Computed values

PET-OMAD-S (machine-learned potential) gives ordered CdS₀.₅Te₀.₅ (No. 156) a lowest optical phonon at the zone centre (negative if imaginary) of 28.04 cm⁻¹.

PBEsol predicts that lanthanum oxyselenide (La₂O₂Se) (No. 164) (remark: without LO-TO splitting) has a highest zone-center phonon of 387 cm-1.

PET-OMat-S (machine-learned potential) predicts that AgCrSnS₄ (No. 10) has a lowest optical phonon at the zone centre (negative if imaginary) of 28.79 cm⁻¹.

r2SCAN+rVV10 predicts that lithium trifluoroberyllate (LiBeF₃) (No. 114) has a density of 1.79 g/cm³, an energy above competing phases of 55 meV/atom and a cohesive energy of 4.99 eV/atom.

r2SCAN predicts that EuNiSn₂ (No. 63) has a formation energy of -0.53 eV/atom.

HSE06 gives CaTiN2 (P4/nmm) a computed least direct gap of 1.94 eV.

HSEsol gives antiperovskite Mg3AsN (Pm-3m) a magnetic moment of 0.00 μB/atom.

optB88-vdW gives Sn_Al (site 3 of 4) in ordered AlSe₀.₇₅S₀.₂₅ (No. 156) (1 of 16 replaced) (remark: doubtful: it includes the strain energy of another functional's geometry) a substitution energy of 1.90 eV.

r2SCAN gives zinc-blende aluminium arsenide (-2.25% equibiaxial strain in (001), other strain components zero) an energy relative to the unstrained cell of 13.26 meV/atom and a mean in-plane stress, positive in tension of -4.292 GPa.

PET-OMAD-S (machine-learned potential) gives Cd₂HgSe₃ (No. 119) an elastic constant C44 of 21.70 GPa, a Poisson's ratio (Hill average) of 0.370, a longitudinal speed of sound in a polycrystal of 3.295 km/s, a transverse speed of sound in a polycrystal of 1.496 km/s and an elastic Debye temperature of 164.6 K.

r2SCAN predicts that cadmium metagermanate (CdGeO₃) (No. 15) has a bulk modulus of 108 GPa.

r2SCAN predicts that Ag₂CuAl (No. 119) has a lowest optical phonon at the zone centre (negative if imaginary) of 104.2 cm⁻¹.

HSE06+D3 predicts that LaBiS3 (Cmcm) has a formation energy of -1.46 eV/atom.

PBEsol+D3 gives a two-dimensional (2D) nanosheet of 1T-tin(IV) selenide (No. 164) (N = 2 layers) a cleavage energy of 0.42 J/m2.

r2SCAN predicts that SrGa2AsH2 (Cm) has a magnetic moment of 0.00 μB/atom.

LDA predicts that Co2B (I4/mcm) has a volume of 8.1 Å³/atom. Experimentally, Co2B (I4/mcm) has a volume of 8.85 Å³/atom (diffraction).